{"formula": "tin(II) oxide carbodiimide(001) surface", "sg": "Pccn", "case": "outermost layer a half-occupied layer of O, subsurface N, from the bulk band edges", "xc": "HSE06", "VBM depth below vacuum [eV]": 5.61}
{"formula": "Cs₂H₂SiP₄O₁₄(100) surface", "sg": "P1̄", "case": "outermost layer HO₂, subsurface O, CsO₃, Cs, 2 P, P, P and 4 O, from the bulk band edges", "xc": "r²SCAN", "VBM depth below vacuum [eV]": 7.32}
{"formula": "Sr₅(AsO₄)₃F apatite(0001) surface", "case": "outermost layer a half-occupied layer of Sr, subsurface 3 O, from the bulk band edges", "xc": "r²SCAN", "VBM depth below vacuum [eV]": 6.17}
{"formula": "SrMn₂(PO₄)₂(100) surface", "sg": "P1̄", "case": "outermost layer Sr, subsurface Mn, from the bulk band edges", "xc": "HSE06", "VBM depth below vacuum [eV]": 6.15}
{"formula": "SnO", "sg": "Pmn21", "case": "(130) surface, ending in SnO over SnO, from the bulk band edges", "measured": "SnO (P4/nmm): surface ionisation energy = 4.65 eV (film, p-type, measured in air, photoelectron spectroscopy in air)", "xc": "HSE06", "VBM depth below vacuum [eV]": 4.86}
{"formula": "Y2Be2GeO7", "sg": "P-421m", "case": "(100) surface, ending in O over Y, from the bulk band edges", "xc": "r²SCAN", "VBM depth below vacuum [eV]": 6.49}
{"formula": "B2SO6", "sg": "P21/c", "case": "(001) surface", "xc": "r²SCAN+rVV10", "VBM depth below vacuum [eV]": 8.49}
{"formula": "Tl2Sn2S3", "sg": "C2/c", "case": "(110) surface, ending in Tl over S, from the bulk band edges", "xc": "r²SCAN+rVV10", "VBM depth below vacuum [eV]": 4.46}
{"formula": "RuGa₂(010) surface", "sg": "Fddd", "case": "outermost layer Ga, subsurface Ru, from the bulk band edges", "xc": "r²SCAN", "VBM depth below vacuum [eV]": 4.56}
{"formula": "InGa₃P₃Sb(112̄0) surface", "sg": "P3m1", "case": "film thickness 8.1 Å", "xc": "PBEsol", "VBM depth below vacuum [eV]": 5.06}
{"formula": "wolframite-type zinc molybdate(010) surface", "xc": "r²SCAN+rVV10", "VBM depth below vacuum [eV]": 7.40}
{"formula": "CsSbO2", "sg": "C2/c", "case": "(11-1) surface, ending in O over Sb, from the bulk band edges", "xc": "r²SCAN", "VBM depth below vacuum [eV]": 4.90}
{"formula": "Sr3Te2S", "sg": "P-3m1", "case": "(10-12) surface, ending in Sr3Te2S over Sr3Te2S, from the bulk band edges", "xc": "HSE06", "VBM depth below vacuum [eV]": 4.71}
{"formula": "Ba2Ta2O7", "sg": "C2/m", "case": "(110) surface, 6.2 Å film", "xc": "r²SCAN", "VBM depth below vacuum [eV]": 6.16}
{"formula": "KSn₂Br₅(102) surface", "sg": "I4/mcm", "case": "outermost layer Sn, subsurface Br, from the bulk band edges", "xc": "HSE06", "VBM depth below vacuum [eV]": 6.37}
{"formula": "Mg₂Cd₃STe₄(112̄0) surface", "sg": "R3m", "case": "film thickness 4.5 Å", "xc": "PBEsol", "VBM depth below vacuum [eV]": 5.67}
{"formula": "SrFeRuO6", "sg": "P312", "case": "(11-22) surface, ending in O over 2 O, from the bulk band edges", "xc": "HSE06", "VBM depth below vacuum [eV]": 7.01}
{"formula": "Ag₂Ga₂TeS₃(001) surface", "sg": "C2", "case": "outermost layer Ag, subsurface Te, from the bulk band edges", "xc": "HSE06", "VBM depth below vacuum [eV]": 5.85}
{"formula": "As₂S₃O₁₂(102̄) surface", "sg": "P2₁/c", "case": "outermost layer O, subsurface a half-occupied layer of O and O, from the bulk band edges", "xc": "r²SCAN+rVV10", "VBM depth below vacuum [eV]": 8.83}
{"formula": "Ba₃Cr₂WO₉(101̄2) surface", "sg": "P6₃/mmc", "case": "outermost layer a half-occupied layer of Ba, subsurface BaO₂, from the bulk band edges", "xc": "r²SCAN+U", "VBM depth below vacuum [eV]": 3.41}
{"formula": "BaCuScS₃(130) surface", "sg": "Cmcm", "xc": "r²SCAN", "VBM depth below vacuum [eV]": 4.03}
{"formula": "BaPdTe(101̄2) surface", "sg": "P6₃/mmc", "case": "outermost layer PdTe, subsurface 2 Ba, from the bulk band edges", "xc": "HSE06", "VBM depth below vacuum [eV]": 3.08}
{"formula": "chalcopyrite zinc germanium phosphide(110) surface", "sg": "I4̄2d", "xc": "r²SCAN", "VBM depth below vacuum [eV]": 5.55}
{"formula": "Rb₂NaMnO₄(010) surface", "sg": "P2₁/m", "case": "outermost layer O, subsurface Rb₂NaMnO₂, from the bulk band edges", "xc": "r²SCAN+U", "VBM depth below vacuum [eV]": 4.81}
{"formula": "ordered GeSe₀.₅S₀.₅(012) surface", "sg": "Pmc2₁", "case": "outermost layer S, subsurface Se and Ge, from the bulk band edges", "measured": "GeSe0.5S0.5 (alloy, Pnma): surface ionisation energy = 5.6 eV (XPS)", "xc": "HSE06", "VBM depth below vacuum [eV]": 5.59}
{"formula": "Tb₄N₂Se₃(312̄) surface", "sg": "C2/m", "case": "outermost layer N, subsurface Tb₄Se₃, from the bulk band edges", "xc": "HSE06", "remark": "4f levels left out", "VBM depth below vacuum [eV]": 5.03}
{"formula": "Cs₂Pd₃Se₄(001) surface", "sg": "Fmmm", "xc": "r²SCAN", "VBM depth below vacuum [eV]": 3.54}
{"formula": "Cu₂ZnSiTe₂S₂(100) surface", "sg": "C2", "xc": "r²SCAN", "VBM depth below vacuum [eV]": 4.73}
{"formula": "Ba₅V₅O₁₄(112̄0) surface", "sg": "P3̄m1", "xc": "r²SCAN", "VBM depth below vacuum [eV]": 3.13}
{"formula": "Cs₂KCoF₆(110) surface", "sg": "Immm", "case": "outermost layer a half-occupied layer of Cs, subsurface F, from the bulk band edges", "xc": "HSE06", "VBM depth below vacuum [eV]": 6.73}
{"formula": "Ga₃Al₂N₂P₃(100) surface", "sg": "I4̄m2", "case": "film thickness 7.2 Å", "xc": "PBEsol", "VBM depth below vacuum [eV]": 4.83}
{"formula": "lithium hexafluorotantalate(112̄6) surface", "sg": "R3̄", "case": "outermost layer F, subsurface 2 F, from the bulk band edges", "xc": "r²SCAN", "VBM depth below vacuum [eV]": 10.97}